Calculated properties

r²SCAN gives orthorhombic AlCuTiW₅ (space group Pmm2) a volume per atom of 15.1 Å³ per atom.
Experimentally, LaRu2 (Fd-3m) has a volume of 19.49 Å³/atom (diffraction). optB86b-vdW predicts that C15 LaRu₂ (space group Fd3̄m) has a volume per atom of 18.7 Å³ per atom.
r²SCAN predicts that cubic AlMo₇ (space group Fm3̄m) has a volume per atom of 15.7 Å³ per atom.
r²SCAN gives monoclinic Au₂Mg₃Pd₂ (space group C2/m) a volume per atom of 16.5 Å³ per atom.
In the lab, Mn3Si (Fm-3m) shows a volume of 11.67 Å³/atom (diffraction). r²SCAN gives orthorhombic trimanganese silicide (space group Pmm2) a volume per atom of 13.0 Å³ per atom.
Experimentally, SrBPO5 (P3221) has a volume of 11.54 Å³/atom (diffraction). DFT-LDA predicts that stillwellite-type strontium borophosphate has a volume per atom of 11.2 Å³ per atom.
r²SCAN predicts that tetragonal MgS₂Zn (space group I4̄2d) (+2% uniaxial strain along [110]) has a volume per atom of 21.2 Å³ per atom.
r2SCAN+rVV10 predicts that monoclinic C₁₀H₇ClN₂ (space group P2₁/c) has a volume per atom of 10.8 Å³ per atom.
r2SCAN+rVV10 gives MnFeSnSe3 (space group P21/m) a volume per atom of 22.4 Å³ per atom.
r2SCAN+rVV10 gives triclinic Co₃Se₁₂Ta₄ (space group P1̄) a volume per atom of 21.1 Å³ per atom.
Experiment gives B2BaO8Si2 (Pnma) a volume of 11.57 Å³/atom (diffraction). r²SCAN predicts that maleevite (B₂BaO₈Si₂) has a volume per atom of 11.7 Å³ per atom.
r²SCAN gives orthorhombic AgAl₂Sc (space group Pnma) a volume per atom of 17.9 Å³ per atom.
PET-OMAD-S (machine-learned potential) gives tetragonal CaCu₂GeTe₄ (space group I4̄2m) a volume per atom of 29.5 Å³ per atom.
PET-OMat-S (machine-learned potential) gives tetragonal Al₆N₈SnZn (space group P4̄2m) a volume per atom of 11.4 Å³ per atom.
HSEsol gives monoclinic STeZn₂ (space group Cm) a volume per atom of 23.3 Å³ per atom.
HSEsol gives monoclinic NbO₄Sn (space group Cm) a volume per atom of 12.8 Å³ per atom.
r2SCAN+U gives monoclinic BiFeO₆SrTi (space group P2₁) a volume per atom of 12.3 Å³ per atom.
As measured, Co3Cs2S4 (Ibam) has a volume of 24.73 Å³/atom (diffraction). r²SCAN gives orthorhombic Co₃Cs₂S₄ (space group Ibam) a volume per atom of 24.6 Å³ per atom.
PET-OMat-S (machine-learned potential) predicts that rhombohedral C₂SiTi (space group R3m) (-0.5% uniaxial strain along [0001]) has a volume per atom of 11.9 Å³ per atom.
In experiments on C8H8O3 (Cc), the volume is 9.93 Å³/atom (298 K, diffraction). r2SCAN+rVV10 predicts that monoclinic C₈H₈O₃ (space group Cc) has a volume per atom of 9.0 Å³ per atom.
PET-OMat-S (machine-learned potential) predicts that Ti2WCo3Ge3 (space group Amm2) has a volume per atom of 13.7 Å³ per atom.
SevenNet-0 (machine-learned potential) predicts that cubic Al₄AsP₃ (space group Pm3̄m) has a volume per atom of 16.9 Å³ per atom.
As measured, unstrained As2Te3 (C2/m) has a volume of 28.45 Å³/atom (diffraction). DFT-LDA gives beta-As2Te3 (space group R-3m) (-1.5% uniaxial strain along [0001]) a volume per atom of 26.8 Å³ per atom.
r2SCAN+D3(BJ) gives trigonal BGaNP (space group P3m1) (at 2 GPa) a volume per atom of 11.7 Å³ per atom.